r²SCAN run on Hf4AuPN2 (P-6m2) finished: average volume per atom = 15 Å3/atom
GGA-PBEsol run on cadmium nitride (P-3m1) finished: average volume per atom = 15 Å3/atom
HSE run on Hg2BeTe3 (Cc) finished: average volume per atom = 30 Å3/atom
r²SCAN run on Sc4Ag3Al (R-3m) finished: average volume per atom = 20 Å3/atom
r2SCAN+rVV10 run on C12H12Cl2CuN8O8 (C2/m) finished: average volume per atom = 10 Å3/atom; vs experimental value: volume = 10.77 Å³/atom (296 K, diffraction)
r2SCAN+rVV10 run on C7H5ClN2O3 (P2_1/c) finished: average volume per atom = 10 Å3/atom
r²SCAN run on AgAu2Sn6 (C2/m) finished: average volume per atom = 25 Å3/atom
r²SCAN run on La4Ag3In (R-3m) finished: average volume per atom = 29 Å3/atom
r2SCAN+rVV10 run on germanium disulfide (C2/c) finished: average volume per atom = 23 Å3/atom; vs experimental value: GeS2 (I-42d): volume = 22.88 Å³/atom (diffraction)
r²SCAN run on La23RuO26(O2)11 (Pm) finished: average volume per atom = 15 Å3/atom
r2SCAN+rVV10 run on OsCl6 (P-31m) finished: average volume per atom = 23 Å3/atom
r²SCAN run on VAu3 (Pm-3m) finished: average volume per atom = 17 Å3/atom
HSE06+D3(BJ) run on C4N5S3 (P-1), at 2 GPa finished: average volume per atom = 12 Å3/atom; vs experimental value: C4N5S3 (P-1) at ambient pressure: volume = 13.91 Å³/atom (293 K, diffraction)
r²SCAN run on Sc2WB6 (R-3m) finished: average volume per atom = 9 Å3/atom
rev-vdW-DF2 run on Cs2Li2As (I4/mmm) finished: average volume per atom = 47 Å3/atom
r2SCANh run on NaInSn2 (P2_12_12_1) finished: average volume per atom = 30 Å3/atom